Values from experiment

KPO2F2 (Pnma, Z = 4, X-ray diffraction) | measured | unit-cell volume 380.8 Å³, or 15.87 Å³ per atom
MoH10C2S2N2O10 (C2/c, 108 atoms per cell, 293 K, diffraction) | measured | unit-cell volume 1021 Å³, or 9.45 Å³ per atom
NaGdS2 (α-NaFeO2 type, R-3m, hexagonal axes, Z = 3, X-ray diffraction) | measured | unit-cell volume 276.6 Å³, or 23.05 Å³ per atom
ScP2H5O9 (P21/c, Z = 4, 173 K, diffraction) | measured | unit-cell volume 688.3 Å³, or 10.12 Å³ per atom
NiSb (NiAs type, P63/mmc, Z = 2) | measured | unit-cell volume 68.48 Å³, or 17.12 Å³ per atom
CoV2O4 (spinel, Fd-3m, Z = 8) | measured | unit-cell volume 591.9 Å³, or 10.57 Å³ per atom
Si2H18C6S (C2/c, Z = 4, 100 K, diffraction) | measured | unit-cell volume 1126 Å³, or 10.43 Å³ per atom
MgS (rock salt, Fm-3m, 8 atoms per cell, 300 K, X-ray diffraction) | measured | unit-cell volume 140.9 Å³, or 17.61 Å³ per atom
Hf6NiSb2 (P-62m, 9 atoms per cell, polycrystal, powder XRD) | measured | unit-cell volume 184 Å³, or 20.45 Å³ per atom
LuFe2O4 (R-3m, hexagonal axes, Z = 3, polycrystal, laboratory XRD) | measured | unit-cell volume 258.7 Å³, or 12.32 Å³ per atom
TlBa2Ca2Cu3O9 (tetragonal, P4/mmm, 17 atoms per cell) | measured | unit-cell volume 236.2 Å³, or 13.90 Å³ per atom
NbB2 (hexagonal, P6/mmm, 3 atoms per cell) | measured | unit-cell volume 27.29 Å³, or 9.10 Å³ per atom
Cu3Mo2O9 (Pna21, 56 atoms per cell, diffraction) | measured | unit-cell volume 769.5 Å³, or 13.74 Å³ per atom
GdMo6S8 (rhombohedral, R-3, Z = 3, hexagonal axes) | measured | unit-cell volume 814 Å³, or 18.09 Å³ per atom
BaTe (Fm-3m, Z = 4, powder, X-ray diffraction) | measured | unit-cell volume 341.5 Å³, or 42.69 Å³ per atom
PbO (α, tetragonal, P4/nmm, 4 atoms per cell) | measured | unit-cell volume 79.12 Å³, or 19.78 Å³ per atom
Rb3PdF5 (tetragonal, P4/mbm, 18 atoms per cell, single crystal) | measured | unit-cell volume 359.5 Å³, or 19.97 Å³ per atom
Cs2NaLuBr6 (elpasolite (cubic K2NaAlF6 type), Fm-3m, Z = 4, powder X-ray diffraction) | measured | unit-cell volume 1417 Å³, or 35.43 Å³ per atom
EuSi2 (I41/amd, Z = 4) | measured | unit-cell volume 253 Å³, or 21.09 Å³ per atom
Mg3Al2Si3O12 (Ia-3d, 160 atoms per cell, 100 K, diffraction) | measured | unit-cell volume 1498 Å³, or 9.36 Å³ per atom
DyNiSb (F-43m, 12 atoms per cell, diffraction) | measured | unit-cell volume 251 Å³, or 20.92 Å³ per atom
Ni3Ti (D0_24, P63/mmc, 16 atoms per cell) | measured | unit-cell volume 187.2 Å³, or 11.70 Å³ per atom
Li6Br3N (Fm-3m, Z = 4, diffraction) | measured | unit-cell volume 703.8 Å³, or 17.59 Å³ per atom
Sr2Ga2H2OF10 (Cmce, Z = 8, 295 K, diffraction) | measured | unit-cell volume 1636 Å³, or 12.03 Å³ per atom